First-principles data

With r²SCAN+SOC, we obtain for Mn2Sn3O8 in C2/m a MAE density of 0.089 MJ/m³ and a magneto-crystalline anisotropy energy E_MCA of 0.047 meV per magnetic atom.
Calculations on Ba5In4Te4S7 in Imm2 with r²SCAN+rVV10 and r²SCAN yield a frequency of the most intense Raman mode of 158 1/cm, an area fraction of the most intense Raman line in per cent of 12, a Raman efficiency of the strongest peak of 640 ×10⁻⁹ per cm per sr, a total Raman scattering efficiency of 5100 ×10⁻⁹ per cm per sr and an average ion-clamped dielectric constant of 5.89.
With r²SCAN+SOC, we obtain for hole carriers in Ba2Ca2P2S in I4/mmm, #139 (remark: The undoped crystal's own electrons and holes change the coefficient by 10 μV/K or more up to 10¹⁹ per cm³ at 900 K, and the second set's often at heavier doping and lower temperature too. Those values hang on the gap, and on giving electrons and holes the same relaxation time. r2SCAN usually makes a gap too narrow. HSE06 gives these bands a gap of 1.13 eV) a (S²σ/τ)_max at room temperature of 9.5 ×10¹⁰ W/(m K² s), a (S²σ/τ)_max at T = 600 K of 20 ×10¹⁰ W/(m K² s) and a (S²σ/τ)_max at T = 900 K of 28 ×10¹⁰ W/(m K² s).
With r2SCAN, we obtain for BaIn6Sn2 in P4/mmm, #123 a single-crystal elastic constant C11 of 39.8 GPa, a single-crystal elastic constant C12 of 36.1 GPa, a single-crystal elastic constant C13 of 34.6 GPa, a single-crystal elastic constant C33 of 47.5 GPa, a single-crystal elastic constant C44 of 5.9 GPa and a single-crystal elastic constant C66 of 10.5 GPa.
Calculations on CdSe in P63/m with r²SCAN+SOC yield a SO split-off energy of 0.32 eV, an energy separation of the spin-split valence bands of 0.00 meV, a valence-band linear Rashba/Dresselhaus spin-splitting coefficient of 0.00 eV Å, a conduction band spin-splitting energy of 0.00 meV and a spin-splitting parameter α of the conduction band of 0.00 eV Å.
Calculations on O_{i} in CaH2P2O7 in C2/c, #15 (in the growth that favours it most) with r²SCAN with HSE06 band edges yield a defect formation energy at mid-gap of 1.80 eV.
With HSE06+SOC, we obtain for hole carriers in LaAlWO6 in P312, #149 a (S²σ/τ)_max at room temperature of 15 ×10¹⁰ W/(m K² s), a (S²σ/τ)_max at T = 600 K of 28 ×10¹⁰ W/(m K² s) and a (S²σ/τ)_max at T = 900 K of 34 ×10¹⁰ W/(m K² s).
With MS2, we obtain for InPS4 in I-4, #82 a cell parameter a of 5.802 angstrom and a c-axis length of 8.930 angstrom. Measurements on InPS4 (I-4) find a = 5.6, c = 9.02 Å (structure determination).
With r²SCAN+rVV10, we obtain for BaZnF4 (110) with a cubic GaN (110) overlayer a work of separation of 1.31 J m-2, a minimum atom–atom distance between film and substrate of 1.95 angstrom and an interface dipole (ID) of -0.03 eV.
With r2SCAN, we obtain for amorphous W5TiB4 (remark: a learned potential made the glass; this method failed its lab check) a total thermal conductivity at 600 K of 8.74 W m-1 K-1.
With r²SCAN+rVV10 shifted to the HSE06 gap, we obtain for TlGeICl2 in Cm a static index of refraction (electronic only) of 2.52, an ε_inf of 6.33, an index of refraction at 589 nm of 2.80, an optical birefringence (λ → ∞) of 0.731, a refractive-index anisotropy at 589 nm of 0.986 and a lowest photon energy with direct absorption coefficient α_dir ≥ 1 μm⁻¹ of 1.17 eV.
Calculations on rhombohedral GeTe (11-20) with a Mg2PN3 (100) overlayer with r²SCAN+rVV10 yield a work of separation of 0.74 J m-2, a minimum atom–atom distance between film and substrate of 1.94 angstrom and an interface dipole (ID) of -1.66 eV.